tetragonal SrLaCrO4 (space group I4mm) was studied in r2SCAN+U, where its largest local spin moment inside an integration sphere equals 2.32 μB. Measurements on SrLaCrO4 (tetragonal K2NiF4-type layered perovskite, I4/mmm) find an ordered moment of 2.25 μB (single crystal, for Cr, 4 K, single-crystal neutron diffraction).
Within r2SCAN+U, monoclinic InAlCrF6 (space group C2) (calculated at 300 K) is found to have a cutoff frequency for 50% of the phonon heat transport in 100 nm grains of 58 cm-1 and a cutoff frequency for 90% of the phonon heat transport in 100 nm grains of 392 cm-1.
Within r2SCANh, hexagonal CsZnP (space group P6_3/mmc) is found to have a calculated E_g of 1.14 eV.
Within r2SCAN+rVV10 and r2SCAN, monoclinic LaAgGeTe3 (space group P2_1/m) is found to have a strongest IR peak position of 109 cm-1, an intensity of the strongest IR band of 427 km/mol, a sum of IR intensities of 1963 km/mol and a maximum polar LO phonon wavenumber of 167 cm-1.